{"compound": "orthorhombic zinc tantalate", "space_group": "Pbcn", "method": "r2SCANh", "remark": "without LO-TO splitting", "highest-frequency Γ mode without LO–TO splitting [1/cm]": 910}
{"compound": "tetragonal WRu5Si4", "space_group": "P4/mmm", "method": "r²SCAN", "plasma frequency ωp [eV]": 5.31, "rms band velocity at the Fermi level [×10⁵ m/s]": 7.30, "ρ0 × λ [×10⁻¹⁶ Ω m²]": 13.6, "plasma frequency along the direction where it is lowest [eV]": 3.51, "maximum plasma frequency [eV]": 6.01, "product of bulk resistivity and mean free path (ρ0λ) along the optimal axis [×10⁻¹⁶ Ω m²]": 10.6}
{"compound": "orthorhombic Ba5Ga2", "space_group": "Ibam", "method": "r²SCAN", "volumetric mass density [g/cm3]": 4.67}
{"compound": "Pb3VCl8", "space_group": "C222", "method": "r2SCAN+U+rVV10", "energy above the convex hull [meV/atom]": 102, "volumetric mass density [g/cm3]": 4.22, "energy of formation including the spin-orbit interaction [eV atom⁻¹]": -1.268}
{"compound": "Sr3Ta2VO9", "space_group": "P-3m1", "method": "r2SCAN+U and HSE06", "ε∞": 5.44, "ε_ion": 26.5, "RI": 2.33, "optical birefringence": 0.015, "R (below Eg)": 0.160, "αel [Å³ per formula unit]": 27.6}
{"compound": "monoclinic ZrTeSe4", "space_group": "P2/m", "method": "r2SCAN+rVV10", "elastic stiffness C46 [GPa]": -5.4}
{"compound": "tetradymite-type Bi2Te2Se", "method": "r2SCAN+rVV10", "net magnetic moment μ [Bohr magnetons per atom]": 0.0}
{"compound": "La12Sc8Al11BO48", "space_group": "I-4", "system": "site: La1", "method": "an estimate of Ce³⁺'s light (PBEsol ΔSCF and a learned potential's force constants)", "predicted Stokes shift ΔS of the Ce³⁺ activator [eV]": 0.35, "estimated bandwidth of each component of the Ce³⁺ emission doublet at 300 K [meV]": 260}
{"compound": "In3SnI5", "space_group": "P212121", "system": "(110) surface", "method": "r2SCAN+rVV10", "surface formation energy [J m-2]": 0.2}
{"compound": "orthorhombic HfCo6Zn5 (010)", "space_group": "Cmmm", "system": "6.1 Å film", "method": "GGA-PBEsol", "work function φ [eV]": 4.8}
{"compound": "LiNbO3-type lithium tantalate", "system": "+1% uniaxial strain along [1-100]", "method": "TASK", "remark": "doubtful", "harmonic average of the effective mass of holes over crystal directions [m₀]": 2.571}
{"compound": "tetragonal La7Bi3N2", "space_group": "I4/mmm", "method": "r2SCAN+rVV10", "plasma frequency ωp [eV]": 3.19, "rms band velocity at the Fermi level [×10⁵ m/s]": 3.57, "ρ0 × λ [×10⁻¹⁶ Ω m²]": 19.2, "plasma frequency along the direction where it is lowest [eV]": 1.35, "maximum plasma frequency [eV]": 3.78, "product of bulk resistivity and mean free path (ρ0λ) along the optimal axis [×10⁻¹⁶ Ω m²]": 13.7}
{"compound": "rhombohedral Ca4IrO6", "space_group": "R-3c", "system": "at 600 K", "method": "r²SCAN", "50% quantile of the κL-weighted phonon frequency distribution [1/cm]": 75, "90% quantile of the κL-weighted phonon frequency distribution [1/cm]": 269}
{"compound": "tetragonal CsNa2TcO4", "space_group": "I-42m", "method": "r²SCAN", "E_form [eV atom⁻¹]": -1.7}
{"compound": "Sc5GeTe5", "space_group": "C2/m", "method": "r²SCAN", "elastic shear modulus [GPa]": 39, "Young modulus [GPa]": 95}
{"compound": "tetragonal NaAlSi", "space_group": "P4/nmm", "system": "electron transport", "method": "HSE06 with spin–orbit coupling", "absolute Seebeck coefficient S(T = 600 K) at doping level N = 1e+18 cm⁻³ [μV K⁻¹]": 53, "absolute Seebeck coefficient S(T = 600 K) at doping level N = 1e+19 cm⁻³ [μV K⁻¹]": 52, "absolute Seebeck coefficient S(T = 600 K) at doping level N = 1e+20 cm⁻³ [μV K⁻¹]": 43, "absolute Seebeck coefficient S(T = 600 K) at doping level N = 1e+21 cm⁻³ [μV K⁻¹]": -41}